Simulation summary

Ziman's formula (on r²SCAN's electron-phonon coupling, with PBEsol's spin-orbit correction) run on Ca1 Ga1 Sn1 [P6_3/mmc, No. 194] finished: temperature coefficient of the phonon-limited resistivity at 300 K (r2SCAN, with any spin-orbit correction) = 0.352 % per K
HSE06 run on Cd1 La1 Rb1 Se3 [Cmcm, No. 63] finished: calculated E_gap = 2.94 eV
r²SCAN+rVV10 run on C16H15NO4 [P-1, No. 2] finished: ΔHf = -0.24 eV per atom
r2SCAN run on Al1 Au5 Mg4 [P4/mmm, No. 123] finished: perceptual lightness L* = 95, CIELAB a* = -1, b* (CIELAB color) = 0.00, C* (CIELAB color) = 1
mBEEF run on Ca4La4IrRu [I4/mmm] finished: calculated E_gap = 0.00 eV
r2SCAN run on Cu1 Pt2 Zn4 [P2_1/c, No. 14] finished: spectral width of the hyperbolic regime = 0.00 eV, mean imaginary part of the interband dielectric function from 800 to 2500 nm = 29
r2SCAN run on Ga2 La3 Sc1 [Ibam, No. 72] finished: elastic constant C11 = 75.8 GPa, elastic constant C12 = 35.0 GPa, elastic constant C13 = 16.1 GPa, elastic constant C22 = 77.4 GPa, elastic constant C23 = 37.5 GPa, elastic constant C33 = 88.7 GPa
r2SCAN run on F1 In1 O1 [Pbcm, No. 57] finished: effective mass of holes in the b direction = 0.66 m_0, hole mass parallel to the c-axis = 2.6 m_0
r²SCAN+rVV10 run on C9H15N3O [P-1] finished: Vzz(O) = -13.1 ×10²¹ V/m², η of the EFG at O = 0.67, O quadrupolar coupling magnitude = 8.13 MHz, max. NQR freq. (O) = 2.27 MHz
WC run on Pt1 Yb1 [Pm-3m, No. 221] finished: calculated E_gap = 0.00 eV
r2SCAN run on C3 Ga3 Sc2 V4 [C2/c, No. 15] finished: NN V–C separation = 1.99 Å, NN Sc–C separation = 2.30 Å, shortest Ga–Ga bond length = 2.64 Å
r²SCAN+rVV10 with HSE06 band edges run on Si2SeS3 [Cm], F on S's site, site 2a at 0.12 0 0.91, in the growth that favours it most finished: charge-state +1 formation energy (EF at the VB maximum) = 0.44 eV, charge-state 0 formation energy (EF at the VB maximum) = 1.77 eV, charge-state -1 formation energy (EF at the VB maximum) = 4.13 eV
r2SCAN run on Co1 Y2 [C2/m, No. 12] finished: calculated E_gap = 0.00 eV
revPBE run on Sn3 Y5 [P6_3/mcm, No. 193] finished: ΔHf = -0.75 eV per atom; vs measured: formation enthalpy -582.4 kJ/mol (calorimetry)
PBEsol run on LaLuO3 [Pnma], +2% biaxial strain in the (001) plane (remark: without LO-TO splitting) finished: top zone-centre optical mode = 605 cm^-1
PBEsol run on As3 Br1 Cl14 [I4/m, No. 87] finished: ΔHf = -0.49 eV per atom